Simulation summary

## BaSrP4N8 [Imm2]
r²SCAN results
calculated band gap Eg: 4.41 eV

## Ca2Os3B5 [C2]
r²SCAN results
calculated band gap Eg: 0.00 eV

## KNaSO4 [P-3m1]
r²SCAN results
calculated band gap Eg: 6.12 eV

## Na3MgNi4O8 [P2/m]
r²SCAN results
calculated band gap Eg: 0.35 eV

## ZrIrSn [P-62m]
r²SCAN+rVV10 results
calculated band gap Eg: 0.00 eV

## Nb2O5 (niobia) [Pmmn], (010) face, slab thickness = 6.4 Å
HSE06@PBE results
calculated band gap Eg: 3.71 eV
lab value: bulk Nb2O5 (phase not stated): band gap = 3.4 eV (approximate)

## Hg2SbBr [Pmma]
HSE06 results
calculated band gap Eg: 0.94 eV

## LiBiO3 (lithium bismuthate) [R-3]
HSE06 results
calculated band gap Eg: 2.67 eV
lab value: LiBiO3 (Pccn): optical gap = 1.63 eV (diffuse reflectance)

## marcasite-type iron diselenide
PBEsol results
calculated band gap Eg: 0.31 eV
lab value: band gap = 0.9 eV

## Cu3N (cuprous nitride) [Pm-3m]
PBEsol results
remark: doubtful: the gap is so narrow that the bands may be crossed or inverted
calculated band gap Eg: 0.07 eV
lab value: band gap = 1.75 eV

## Cu4Cd3WS8 [I-4m2]
HSE06 results
calculated band gap Eg: 1.20 eV

## ordered Al0.5Ga1.5O3 [R3], under biaxial strain of +3% in the (0001) plane, other dimensions fixed
HSE06@PBE results
calculated band gap Eg: 3.91 eV
lab value: Al0.5Ga1.5O3 (alloy, monoclinic beta, C2/m): band gap = 5.15 eV (film, XPS energy loss onset)